Simulation summary

Formula, Space group, Case, Method, Mean atomic volume [Å³/atom], experiment
ordered In0.5Ga0.5S0.5Te0.5, "P-3m1, #164", -1% (0001) biaxial strain, r2SCAN+D3(BJ), 27.7, -
Al32O, P-43m, no spin, r²SCAN, 15.8, -
ordered InP0.375Sb0.625, "Cm, #8", "Cm ordered phase, 54% dissimilar pairs", r²SCAN, 31.4, -
Ca6Au5P, Immm, -, r²SCAN, 23.2, -
La3SnN2, "I4/mmm, #139", -, r²SCAN, 24.6, -
Y7FeCl12, "R-3, #148", -, r2SCAN+rVV10, 26.8, -
Ti6VS12, "C2/m, #12", -, r²SCAN, 18.7, -
NbCl4F, "P-1, #2", -, r2SCAN+rVV10, 25.5, volume 26.99 Å³/atom (diffraction)